DFT results

| formula | symmetry | system | method | remark | result | experiment |
|---|---|---|---|---|---|---|
| YAgAl2 | C2/m | neutral Y vacancy (16-fold site), 36-atom cell | N12 | - | N(E) within ~0.4 eV of EF 0.491 states/eV per atom | - |
| Ti2HfZrRh12 | I4/mmm | in the unit cell of Sc2HfZrRh12 | PBEsol | - | N(E) within ~0.4 eV of EF 0.945 states/eV per atom | - |
| Ti2VSi2 | P4/mbm | - | r2SCAN | - | N(E) within ~0.4 eV of EF 0.562 states/eV per atom; Γ-point frequency of the computational cell's topmost phonon branch 492.1 1/cm | - |
| ZrSn3Se8 | P2/m | - | LDA | doubtful | N(E) within ~0.4 eV of EF 0.287 states/eV per atom | - |
| Ta2CrRh9 | P-3m1 | - | BEEF-vdW | - | N(E) within ~0.4 eV of EF 0.924 states/eV per atom; spin polarisation of the electronic states near the Fermi level 22.87 %; maximum local spin moment 2.315 μ_B | - |
| Ti3AlN | P4/mbm | - | LDA | - | N(E) within ~0.4 eV of EF 0.868 states/eV per atom | - |
| LaCo2Ge2 | I4/mmm | - | MS-PBEl | - | N(E) within ~0.4 eV of EF 0.690 states/eV per atom | - |
| L12 CrPt3 | Pm-3m | - | LDA | - | N(E) within ~0.4 eV of EF 1.100 states/eV per atom; spin polarisation of the electronic states near the Fermi level 59.20 %; maximum local spin moment 2.987 μ_B | ordered moment = 2.88 μB (for Cr, polarized neutron diffraction) |
| B2 FeCo | Pm-3m | - | r2SCAN | - | N(E) within ~0.4 eV of EF 0.421 states/eV per atom; spin polarisation of the electronic states near the Fermi level -37.04 %; maximum local spin moment 3.101 μ_B | ordered moment = 3 μB (CuZn type, for Fe, ordered state) |
| Zr5TiZn4 | P4/mmm | neutral Zn-site vacancy (V_Zn) (site 1 of 2), 40-atom simulation cell | vdW-DF | - | N(E) within ~0.4 eV of EF 0.924 states/eV per atom | - |
| RuAsO4 | I4_1md | neutral Ru-site vacancy (V_Ru), 24-atom simulation cell | r2SCAN+rVV10 | - | N(E) within ~0.4 eV of EF 0.368 states/eV per atom | - |
| Lu3AlO | Pm-3m | - | r2SCAN+rVV10 | - | N(E) within ~0.4 eV of EF 0.598 states/eV per atom | - |
| CaLaAuCu | F-43m | Y substituting for Ca, 1 in 8 | r2SCAN | - | N(E) within ~0.4 eV of EF 0.654 states/eV per atom | - |
| YScTi4Co2 | P-1 | 2 + 2 superlattice | PBEsol | - | N(E) within ~0.4 eV of EF 1.240 states/eV per atom | - |
| Co3Ni3Cu2 | Pmn2_1 | +2.25% [010]/[100] shear strain | PBEsol | - | N(E) within ~0.4 eV of EF 1.148 states/eV per atom; spin polarisation of the electronic states near the Fermi level -65.29 %; maximum local spin moment 1.646 μ_B; strain energy Es 1.285 meV atom⁻¹; σ_shear 1.722 GPa | - |
| Nb3MoCu2Al6 | P3m1 | - | HSE06 | - | N(E) within ~0.4 eV of EF 0.234 states/eV per atom | - |